Calculated properties

Task: estimate the r2SCAN meta-GGA result for Au4PdMg [C2/m].
Answer: R(450 nm) 50 %, R(550 nm) 56 %, R(633 nm) 64 % and R(650 nm) 65 %

Q: What does r²SCAN+rVV10 give for I4/mmm Pt2Si(101) on P63/mmc MnTe(0001)?
A: The shortest distance across the interface is 2.73 Å and the interfacial dipole shift is -0.17 eV.

Q: What does SCAN+rVV10 give for Al2PdY [Cmcm]?
A: The average DOS within approximately ±0.2 eV of the Fermi level is 0.419 states/eV per atom.

Q: What does r2SCAN meta-GGA give for Rh3RuLa2As4 [P-4m2]?
A: The magnitude of the Ru quadrupole coupling constant is 62.7 MHz and the highest NQR transition frequency for Ru is 18.8 MHz.

Q: What does r2SCAN meta-GGA give for Ti10MnSb5 [I422]?
A: The formation energy per atom is -0.53 eV per atom.

Q: What does r2SCAN meta-GGA give for AlPtO4 [I41md]?
A: The cell volume per atom is 9.9 A^3/atom.

Q: What does r2SCAN meta-GGA give for Dy3Pt2Ga9 [Immm]?
A: The bulk modulus is 101 GPa.

Task: estimate the r²SCAN+U shifted to the HSE06 gap result for Ti8Sr12O27 [P-1].
Answer: static refractive index n(0) 2.61, clamped-ion dielectric permittivity ε(∞) 6.79, index of refraction n for 589 nm light 1.79, long-wavelength Δn 0.899, birefringence at 589 nm 0.697 and photon energy at which the direct absorption coefficient reaches 1 μm⁻¹ 0.95 eV

Task: estimate the r²SCAN+rVV10 result for BiMgBaSb [I4/mmm].
Answer: cell volume per atom 32.9 A^3/atom

Task: estimate the DFT (PBEsol) result for Ni2Pt4CoMnFe4 [P4mm].
Answer: formation energy per atom -0.09 eV per atom

Task: estimate the r²SCAN+rVV10 result for a neutral O-site vacancy in BiLaGeO6 [P312] (O-rich).
Answer: defect formation energy 1.84 eV

Task: estimate the r²SCAN with HSE06's shift result for a-As26Te28Se46 (at.%) (remark: a learned potential made the glass).
Answer: real part of the refractive index at 1550 nm 3.374

Q: What does rVV10 give for Co3Nb [P63mc]?
A: The Nb spin magnetic moment m_s is 0.23 Bohr magnetons and the Co spin magnetic moment m_s is 1.39 Bohr magnetons.

Q: What does r2SCAN meta-GGA give for Pt3Sb2 [Ibam]?
A: The ratio of absorption cross-section to particle volume for a small sphere suspended in water at wavelengths of 400 to 700 nm is 15 μm²/μm³ and the ratio of absorption cross-section to particle volume for a small sphere suspended in water at wavelengths of 700 to 1350 nm is 4.1 μm²/μm³.

Q: What does r²SCAN+rVV10 give for cubic Sn2K2O3?
A: The mass density is 4.26 g/cc, the decomposition energy ΔE_d (compound minus competing phases) is -50 meV/atom and the energy of cohesion is 4.11 eV per atom.
As measured, Sn2K2O3 (rhombohedral, R-3m) has a density of 3.98 g/cm³.

Task: estimate the r2SCAN meta-GGA result for Co52Ni13B35 amorphous alloy (at.%) (remark: a learned potential made the glass).
Answer: ρ 7.881 g/cc, average coordination number 11.64, average bond distance 2.315 Å and energy of formation from the elements -0.036 eV per atom

Q: What does r²SCAN + SOC give for CrMnRhSi [F-43m]?
A: The m_orb(Cr) for M ∥ a is 0.008 Bohr magnetons, the m_orb(Mn) for M ∥ a is 0.012 Bohr magnetons and the m_orb(Rh) for M ∥ a is 0.011 Bohr magnetons.

Q: What does r2SCAN meta-GGA give for Al4FeSi [I4/mcm]?
A: The cell volume per atom is 14.9 A^3/atom.

Q: What does r²SCAN+rVV10 give for C4H7CuNO5 [P21/c]?
A: The cell volume per atom is 9.0 A^3/atom.
Experiment gives it a volume of 9.64 Å³/atom (223 K, diffraction).

Task: estimate the r2SCAN meta-GGA result for LaGeBO5 stillwellite(11-20) [P31].
Answer: surface formation energy 0.81 J/m^2

Task: estimate the HSE06 hybrid DFT result for a pair made of Ba on the Hf site and Lu on the Hf site in m-HfO2 (remark: the host may rearrange around Ba_Hf–Lu_Hf(-1)).
Answer: E(-1/-3) - E_VBM 1.89 eV and E_CBM - E(-1/-3) 3.80 eV

Q: What does BEEF-vdW give for K2NiF4-type Ca2SiO4 (+2% biaxial strain in the (100) plane, other dimensions held)?
A: The lowest optical-branch frequency at the BZ center (negative for an imaginary mode) is 167.7 cm^-1.

Task: estimate the r²SCAN+U result for TlMn3C4O12 [R32].
Answer: NN C–O separation 1.28 Å, NN Mn–O separation 2.11 Å and NN Tl–O separation 2.53 Å

Q: What does perturbation theory (r²SCAN) give for NbBr2Cl2 [Immm]?
A: The ion-clamped dielectric constant passed to AMSET is 4.7.

Task: estimate the r²SCAN+rVV10 result for NaC3H2O3N3·H2O [P-1].
Answer: E_exf per unit area 52.8 meV Å⁻², exfoliation energy E_exf 56 meV/atom, exfoliation energy of the unrelaxed monolayer 67.8 meV Å⁻² and single-layer ionisation potential 7.24 eV

Q: What does HSE06 hybrid DFT give for Ag2Y [I4/mmm]?
A: The formation energy per atom is -0.33 eV per atom.
Measurements on it find a formation enthalpy of -79.8 kJ/mol (high-temperature direct synthesis calorimetry).

Q: What does r²SCAN+rVV10 give for CsBi2Br7 [P-1]?
A: The bulk modulus is 16 GPa.

Q: What does r2SCAN meta-GGA give for Bi2BaO5 [Cmcm]?
A: The C11 is 153 GPa, the C12 is 83.3 GPa, the C13 is 76.0 GPa, the C22 is 114 GPa, the C23 is 73.7 GPa and the C33 is 170 GPa.

Q: What does r2SCAN meta-GGA give for CeLi8S6 [R-3]?
A: The NN Li–S separation is 2.39 Å and the NN Ce–S separation is 2.72 Å.

Q: What does SG4 give for HfFeNiSi2 [I-4m2]?
A: The average DOS within approximately ±0.4 eV of the Fermi level is 0.604 states/eV per atom.

Q: What does r2SCAN meta-GGA give for AlMoW2 [Ama2]?
A: The main component V_zz of the EFG tensor at Mo is 6.24 ×10²¹ V/m², the quadrupole asymmetry parameter for molybdenum is 0.12, the magnitude of the Mo quadrupole coupling constant is 3.32 MHz, the highest NQR transition frequency for Mo is 0.992 MHz, the main component V_zz of the EFG tensor at Al is -0.20 ×10²¹ V/m² and the quadrupole asymmetry parameter for aluminum is 0.93.

Task: estimate the r2SCAN meta-GGA result for Zn2TiSc [P4/mmm].
Answer: lightness (L*) 77, a* (CIELAB colour) -2, colour coordinate b* -1 and C* value in CIELAB color space 2